DFT results

Formula  Space group  System  Method  Remark  Maximum zone-center phonon frequency (no LO-TO splitting) [cm⁻¹]  measured
V5WRu4  P4/mmm  -  DFT (PBEsol)  without LO-TO splitting  296  -
Nb2W7  P-3m1  -  PET-OMat-S (machine-learned potential)  without LO-TO splitting  241  -
F6 Mo1  Im-3m, #229  at a pressure of 6 GPa  r2SCAN+D3(BJ)  without LO-TO splitting  819  -
O4 Pb1 Sr2  I4/mmm, #139  lattice fixed to that of Sr2GeO4  DFT (r2SCAN)  without LO-TO splitting  1075  -
Ba1 Cu2  P6/mmm, #191  lattice fixed to that of BaAu2  HSEsol  without LO-TO splitting  106  -
Hf2 N6 Ti3 V1  P-3m1, #164  -  DFT (PBEsol)  without LO-TO splitting  590  -
Al2 Mg1 Se3 Te1  P1, #1  -  r2SCAN+rVV10  without LO-TO splitting  371  -
chalcopyrite ZnSnN2  I-42d  -  AM05  without LO-TO splitting  626  -
KSbF6  R-3  -  DFT (r2SCAN)  without LO-TO splitting  640  -
O6 Sr2 Ti1 Zr1  P2_1/c, #14  -  SevenNet-0 (machine-learned potential)  without LO-TO splitting  773  -
Ca1 O1  P6_3/mmc, #194  -  DFT (LDA)  without LO-TO splitting  541  Ca1 O1 (Fm-3m): highest zone-centre phonon = 311 cm⁻¹
SrCrFeP2  I-4m2  -  hybrid DFT (HSE06)  doubtful; without LO-TO splitting  354  -
F6 Ga1 Nb1  Fm-3m, #225  -  hybrid DFT (HSE06)  without LO-TO splitting  683  -
Pb1 S4 Sc2  Pnma, #62  -  DFT (r2SCAN)  without LO-TO splitting  367  -
Ge3 S1 Sn1 Te3  Pm, #6  -  MACE-MPA-0 (machine-learned potential)  without LO-TO splitting  205  -
δ′-Ti2N  I41/amd  +2% biaxial strain in the (001) plane, other dimensions held  GFN1-xTB (tight binding)  without LO-TO splitting  303  -
InGa3P2As2  P3m1  at 1 GPa  GFN1-xTB (tight binding)  without LO-TO splitting  361  -
Al2 C1 Mo6  I4/mmm, #139  -  SevenNet-0 (machine-learned potential)  without LO-TO splitting  660  -
Hg7 S2 Se3 Te2  R3m, #160  lattice fixed to that of Cd7S2Se3Te2  PET-OMAD-S (machine-learned potential)  without LO-TO splitting  263  -
Ag1 Al1 Te2  P3m1, #156  -  MACE-MPA-0+D3(BJ) (machine-learned potential)  without LO-TO splitting  249  -
Ba1 C2 Mn1 O6  R-3, #148  -  r2SCAN+U  has imaginary modes; without LO-TO splitting  1429  -
Hf1 In1 Pt2  P4/mmm, #123  -  DFT (r2SCAN)  without LO-TO splitting  163  -
Mn1 O6 Sr2 Zr1  Fm-3m, #225  -  DFT (PBEsol)  not the ground state; without LO-TO splitting  825  -
Ir1 Rh1 Ta1 Zn1  I-4m2, #119  -  DFT (PBEsol)  without LO-TO splitting  204  -